With r²SCAN, we obtain for La6Al2GeS14 (space group P3) an electron density of states mass of 5.3 m_e, an effective density of conduction states at 300 K of 3e+20 per cm³, a distance to the next conduction band of 0.15 eV, a hole mass of 0.91 m_e, a hole density of states mass of 1.1 m_e and an effective density of valence states at 300 K of 2.9e+19 per cm³.

With PET-OMat-S (machine-learned potential), we obtain for IrPd (space group Fddd) a bulk modulus of 255 GPa.

With r²SCAN, we obtain for Zr5O2N5 (space group C2/m) an interband ε2 (3 eV) of 4.0 and an interband ε2 (5 eV) of 7.1.

With RPBE, we obtain for hexagonal lanthanum tribromide (remark: it relaxed far from the starting structure) a formation energy of -2.00 eV/atom. Experimentally, it has a formation enthalpy of -904.3 kJ/mol (298.15 K, quoted from Cordfunke and Konings' critical assessment).

With HSE06, we obtain for V_S in Mg3ZnS4 (space group P-43m) (remark: further charges may be stable) a transition level above valence band (+2/0) of 2.21 eV, a transition level below conduction band (+2/0) of 1.89 eV, a transition level above valence band (0/-1) of 3.98 eV and a transition level below conduction band (0/-1) of 0.12 eV.

With r²SCAN, we obtain for TcO(SO4) (space group C2/c) a hole mass (along [101]) of 0.59 m_e, a hole mass (along b) of 13 m_e and a hole mass (at 28° from the normal to the bc plane) of 49 m_e.

With r2SCAN with HSE06 band edges, we obtain for Pb_Bi in BiB2O4F (space group P3_2) (defect formation energy minimized over growth conditions) a formation energy with Fermi level at valence band top (charge 0) of 1.57 eV and a formation energy with Fermi level at valence band top (charge -1) of 3.07 eV.

With r2SCAN+rVV10, we obtain for Hg3SiSe2F6 (space group P-3m1) (remark: has imaginary modes) a most imaginary phonon frequency of -55 cm-1, a highest phonon frequency of 756 cm-1 and a highest longitudinal phonon frequency at gamma of 756 cm-1.